First-principles data

| formula | space group | observed | theory | result |
|---|---|---|---|---|
| Sr2CrSbO6 | Fm-3m | Sr2CrSbO6 (P-1): ordered moment 2.368 μB (for Cr, 2 K, neutron powder diffraction) | r2SCAN+U | largest spin magnetic moment in an atom-centered sphere 2.41 Bohr magnetons |
| LaCo2GaC | Cmcm, no. 63 | - | DFT (r2SCAN) | largest spin magnetic moment in an atom-centered sphere 1.02 Bohr magnetons |
| RbBeMnS3 | Cmcm | - | DFT (r2SCAN) | largest spin magnetic moment in an atom-centered sphere 3.63 Bohr magnetons; energy of the lowest competing magnetic order relative to the lowest altermagnetic order -25 meV per magnetic atom |
| BaCo2(P2O7)2 | P-1 | - | r2SCAN+U | largest spin magnetic moment in an atom-centered sphere 3.08 Bohr magnetons |
| K2CaEuSb2 | P-4m2 | - | r2SCAN+rVV10 | largest spin magnetic moment in an atom-centered sphere 6.91 Bohr magnetons |
| CoSO4 | Cmcm, no. 63 | ordered moment 3.3 μB (α, for Co, 4.2 K) | r2SCAN+U | largest spin magnetic moment in an atom-centered sphere 2.62 Bohr magnetons; energy of the lowest competing magnetic order relative to the lowest altermagnetic order -1.1 meV per magnetic atom |
| Mn3Fe3Si2 | R3m, no. 160 | - | DFT (r2SCAN) | largest spin magnetic moment in an atom-centered sphere 3.01 Bohr magnetons |
| 2H-TaS2 | P63/mmc | - | r2SCAN+rVV10 | largest spin magnetic moment in an atom-centered sphere 0.32 Bohr magnetons |